{"compound": "ScTiP", "space_group": "P4/nmm", "method": "DFT (r2SCAN)", "intraband plasma frequency [eV]": 3.44, "Fermi velocity vF (rms) [×10⁵ m/s]": 3.45, "ρ0λ product [×10⁻¹⁶ Ω m²]": 15.3, "ωp,min [eV]": 2.30, "largest principal value of ωp [eV]": 3.88, "figure of merit ρλ along the optimal transport axis [×10⁻¹⁶ Ω m²]": 12.3}
{"compound": "Y2SiBr2", "space_group": "P-3m1", "method": "r2SCAN+rVV10 shifted to the HSE06 gap", "calculated excess of the optical onset over the energy gap [eV]": 0.48, "direct absorption onset at α = 10 μm⁻¹ [eV]": 0.89, "absorption coefficient at 589 nm from direct transitions [per μm]": 33, "photovoltaic efficiency limit of a 0.5 μm film from direct optical transitions [%]": 5.6}
{"compound": "CPO2NF2", "space_group": "I-4", "method": "r2SCAN+rVV10", "electron DOS mass mde [m_0]": 9.3, "electron effective density of states (Nc) at 300 K [cm^-3]": 7.2e+20, "energy separation to the next conduction band [eV]": 0.00, "effective mass (holes) [m_0]": 19, "m*_DOS,h [m_0]": 17, "effective valence band density of states (300 K) [cm^-3]": 1.8e+21}
{"compound": "Zr3Pd4Bi2Sb2", "space_group": "I-42m", "system": "at 300 K", "method": "DFT (r2SCAN)", "ω at 50% κph accumulation [cm-1]": 36, "ω at 90% κph accumulation [cm-1]": 80}
{"compound": "NiCu2Au4", "space_group": "I4/mmm", "method": "DFT (r2SCAN)", "average Bader volume per Ni atom [Å³]": 10.8, "average Bader volume per Cu atom [Å³]": 11.1, "average Bader volume per Au atom [Å³]": 19.3}
{"compound": "BaNiCuGe2", "space_group": "I-4m2", "method": "DFT (r2SCAN)", "modulus of the nickel nuclear quadrupole coupling e²Qq/h [MHz]": 2.28, "highest zero-field quadrupole resonance frequency of the Ni nuclei [MHz]": 1.14, "Cu-site Vzz [×10²¹ V/m²]": 1.35, "EFG asymmetry (Cu)": 0.00, "modulus of the copper nuclear quadrupole coupling e²Qq/h [MHz]": 7.17, "highest zero-field quadrupole resonance frequency of the Cu nuclei [MHz]": 3.59}
{"compound": "ErZn12", "space_group": "I4/mmm", "method": "DFT (r2SCAN)", "phonon energy at 50% accumulation of the 77 K electrical resistivity [meV]": 10}
{"compound": "Pd6GaAs", "space_group": "P4/mmm", "method": "DFT (r2SCAN)", "imaginary part of the dielectric constant due to interband transitions at 3 eV": 15, "imaginary part of the dielectric constant due to interband transitions at 5 eV": 6.3}
{"compound": "Li2Mn(HPO4)(PO4)", "space_group": "P21", "method": "r2SCAN+U", "H–O nearest-neighbor distance [Å]": 1.06, "P–O nearest-neighbor distance [Å]": 1.51, "Mn–O nearest-neighbor distance [Å]": 1.90, "Li–O nearest-neighbor distance [Å]": 1.96}
{"compound": "GeS2", "space_group": "I-42d", "method": "hybrid DFT (HSE06)", "calculated min. direct gap [eV]": 3.78, "mass density [g/cm3]": 1.56, "signed distance to the hull of all other phases (positive above) [meV per atom]": 8, "measured": "GeS2 (phase not stated): density = 2.9 g/cm³"}
{"compound": "InSnTe3", "space_group": "P-31m", "method": "HSE06+D3(BJ)", "calculated energy band gap [eV]": 0.43}
{"compound": "Sc2AgGa", "space_group": "P4/mmm", "system": "(110) surface, 4.7 Å film", "method": "r2SCAN+SOC", "surface energy σ [J/m²]": 1.25}
{"compound": "Sc3S4", "space_group": "C2/m", "method": "DFT (r2SCAN)", "imaginary part of the dielectric constant due to interband transitions at 0.5 eV": 5.6, "imaginary part of the dielectric constant due to interband transitions at 0.75 eV": 4.7, "imaginary part of the dielectric constant due to interband transitions at 1 eV": 4.8, "imaginary part of the dielectric constant due to interband transitions at 1.25 eV": 1.9, "imaginary part of the dielectric constant due to interband transitions at 1.5 eV": 1.2, "imaginary part of the dielectric constant due to interband transitions at 2 eV": 0.60}
{"compound": "BaCu6Sn2", "space_group": "P4/mmm", "method": "DFT (r2SCAN)", "Sn 5p orbital occupancy per atom": 3.5, "centroid of the occupied Sn 5p PDOS (EF = 0) [eV]": -2.58}
{"compound": "IrRh6In", "space_group": "P4/mmm", "method": "DFT (r2SCAN)", "mean atomic volume [Å³ per atom]": 14.5}
{"compound": "Mg8In2Sb", "space_group": "C2/m", "method": "DFT (r2SCAN)", "In 5s orbital occupancy per atom": 1.6, "centroid of the occupied In 5s PDOS (EF = 0) [eV]": -5.55, "In 5p orbital occupancy per atom": 3.3, "centroid of the occupied In 5p PDOS (EF = 0) [eV]": -2.76, "Sb 5s orbital occupancy per atom": 1.9, "centroid of the occupied Sb 5s PDOS (EF = 0) [eV]": -9.82}
{"compound": "GaAlSb2", "space_group": "R3m", "system": "temperature: 300", "method": "r2SCAN+rVV10", "r2SCAN BTE lattice thermal conductivity along c at 300 K [W/mK]": 38.04}
{"compound": "glassy Al0.52Ca0.35Si0.13Ox", "method": "r2SCAN+rVV10", "remark": "a learned potential made the glass", "minimum thermal conductivity at 300 K (Cahill-Pohl model) [W/mK]": 1.2, "Cahill-Pohl minimum thermal conductivity at high temperature [W/mK]": 1.4, "longitudinal sound speed cL [km s⁻¹]": 6.57, "shear-wave velocity VS [km s⁻¹]": 3.61}
{"compound": "Y13Co2", "space_group": "P-1", "method": "DFT (r2SCAN)", "density of states at the Fermi level [per eV per atom]": 1.02}
{"compound": "1T-HfS2", "space_group": "P-3m1", "system": "+2% uniaxial strain along [0001], other dimensions held", "method": "DFT (LDA)", "calculated energy band gap [eV]": 1.02, "measured": "unstrained HfS2 (1T layered, P-3m1): band gap = 2.0 eV"}
{"compound": "amorphous Ge9Se83S8", "method": "r2SCAN with HSE06's shift", "remark": "a learned potential made the glass", "index of refraction (n) for 1550 nm light": 2.473}
{"compound": "Rb3InS3", "space_group": "C2/m", "method": "r2SCAN+rVV10", "elastic modulus c11 [GPa]": 46.4, "elastic modulus c12 [GPa]": 10.0, "elastic modulus c13 [GPa]": 20.7, "elastic modulus c22 [GPa]": 27.8, "elastic modulus c23 [GPa]": 16.9, "elastic modulus c33 [GPa]": 31.7}
{"compound": "SrYAgTeSe2", "space_group": "Cmcm", "method": "hybrid DFT (HSE06)", "optical permittivity ε_opt": 6.52, "refractive index": 2.55, "optical anisotropy Δn": 0.160, "normal-incidence reflectance below the band gap": 0.191, "electronic part of the polarisability (αel) [Å³ per formula unit]": 25.7}
{"compound": "Mo(110) on Y2Si2O7(110) (thortveitite structure)", "method": "r2SCAN+rVV10", "remark": "this method failed a lab check: a work of adhesion's change between two substrates", "interfacial work of separation [J/m²]": 1.24, "Wad (capped at 2γ_metal) [J/m²]": 1.24, "contact angle [degrees]": 129}